Computed values

HSE06+D3 run on alpha-selenium(IV) oxide finished: lattice constant a = 8.418 Å, lattice constant c = 5.059 Å, density = 4.112 g/cm³, mean distance to the nearest neighbour = 1.679 Å; vs experimental value: a = 8.35, c = 5.08 Å (selenolite, 299 K, X-ray diffraction), density = 4.161 g/cm³ (downeyite, X-ray)
DFT (r2SCAN) run on TaRh₃ (No. 166) finished: lattice constant a = 5.463 Å, lattice constant c = 6.695 Å, density = 14.10 g/cm³, mean distance to the nearest neighbour = 2.731 Å, mean distance from Ta to its 12 nearest neighbours = 2.732 Å
DFT (PBEsol) run on BaSrZr₂O₆ (No. 38), +1% (100) biaxial strain finished: lattice constant a = 8.264 Å, lattice constant b = 5.936 Å, lattice constant c = 5.953 Å, density = 5.724 g/cm³, mean distance to the nearest neighbour = 2.201 Å, shortest distance from Ba to its first shell of neighbours = 2.869 Å
DFT (r2SCAN) run on NiAs-type aluminum arsenide (No. 194), Be_Al, 1/18 substitution finished: lattice constant a = 3.754 Å, lattice constant c = 5.861 Å, mean distance from the doped site to its 6 nearest neighbours = 2.569 Å, change in volume per atom = -1.008 %
DFT (r2SCAN) run on BaMg₂P₂ (No. 139), Se_P, 1/18 substitution finished: lattice constant a = 4.242 Å, lattice constant c = 13.44 Å, mean distance from the doped site to its 4 nearest neighbours = 2.680 Å, change in volume per atom = 0.194 %
DFT (r2SCAN) run on pyrite-type manganese ditelluride finished: lattice constant a = 6.954 Å; vs experimental value: a = 6.951 Å (pyrite)
DFT (PBEsol) run on MnCo3 (P63/mmc) finished: lattice constant a = 4.864 Å, lattice constant c = 3.896 Å, density = 9.641 g/cm³, mean distance to the nearest neighbour = 2.398 Å, shortest distance from Mn to its first shell of neighbours = 2.398 Å, longest distance from Mn to its first shell of neighbours = 2.432 Å
DFT (r2SCAN) run on Rb₂BaCd₂O₄ (No. 12) finished: lattice constant a = 13.12 Å, lattice constant b = 3.905 Å, lattice constant c = 9.546 Å, density = 5.200 g/cm³, mean distance to the nearest neighbour = 2.345 Å, β of the conventional cell = 128.8 °
DFT (r2SCAN) run on CoSb3 (Im-3) finished: lattice constant a = 9.060 Å; vs experimental value: a = 9.118 Å (diffraction)
DFT (r2SCAN) run on Y₃ScO₆ (No. 148), Zn_Sc (site 1 of 2), 1/4 substitution finished: lattice constant a = 9.465 Å, lattice constant c = 10.82 Å, mean distance from the doped site to its 6 nearest neighbours = 2.078 Å, change in volume per atom = -0.795 %
DFT (r2SCAN) run on AuBiOS (No. 67), Mg_Bi, 1/8 substitution finished: lattice constant a = 5.670 Å, lattice constant b = 5.583 Å, lattice constant c = 9.249 Å, mean distance from the doped site to its 4 nearest neighbours = 2.085 Å, change in volume per atom = -0.759 %
DFT (r2SCAN) run on BaVCoP₂ (No. 119) finished: lattice constant a = 3.861 Å, lattice constant c = 12.93 Å, density = 5.326 g/cm³, mean distance to the nearest neighbour = 2.522 Å, shortest distance from Ba to its first shell of neighbours = 3.362 Å, longest distance from Ba to its first shell of neighbours = 3.861 Å